Computed values

Within DFT-HSE06, Br replacing O in amorphous Al40O60 (remark: this method failed its lab check; a learned potential made the glass; the carrier often lies away from the defect) is found to have a standard deviation of the (+1/0) trap level above E_V among sites of 0.56 eV, a standard deviation of the (0/-1) trap level above E_V among sites of 0.61 eV and a standard deviation of the (+1/-1) trap level above E_V among sites of 0.56 eV. Within SevenNet-0 (machine-learned potential), Co2TiAl [P4/mmm] is found to have an enthalpy of formation of -0.59 eV per atom. In experiments on Co2TiAl (Fm-3m), the formation enthalpy is -220 kJ/mol (powder, 298 K, high-temperature direct synthesis calorimetry). Tm on Pd's site in Li2PdO2 [Immm] (in the growth that favours it most) was studied in r2SCAN with HSE06 band edges (remark: further charges may be stable), where its E_f(q = 0, E_F = E_VBM) equals 2.65 eV. A (011) slab of Cu2Si [Immm] (Cu-terminated, with Si beneath) was studied in DFT-r2SCAN, where its perpendicular relaxation of the outermost copper atoms away from the slab's central plane equals -0.26 Å. Within DFT-r2SCAN, the (210) surface of TaAl2 [Pnma] is found to have an E_surf of 1.75 J m-2. Within r2SCAN+rVV10, C6H6ClN3O2 [Pc] is found to have an average Bader volume of C of 7.3 Å3, an average Bader volume of H of 4.8 Å3, an average Bader volume of O of 15.3 Å3, an average Bader volume of N of 15.1 Å3 and an average Bader volume of Cl of 29.8 Å3. CsBeUN3 [P2_1/m] was studied in DFT-r2SCAN, where its effective electron mass in the b direction equals 3.4 mₑ, its electron effective mass at 9° from the normal to the bc plane equals 7.9 mₑ and its electron effective mass at 9° from the c axis equals 12 mₑ. Within r2SCAN+U, Ag3NiPd3O8 [C2/m] is found to have a plasma frequency ω_p of 2.71 eV, an rms Fermi velocity ⟨v_F²⟩^(1/2) of 3.87 ×10⁵ m/s, a product of resistivity and mean free path of 26.5 ×10⁻¹⁶ Ω m², a lowest free-carrier plasma energy of 1.56 eV, a ħω_p (max) of 3.43 eV and a ρ × λ (best axis) of 16.9 ×10⁻¹⁶ Ω m².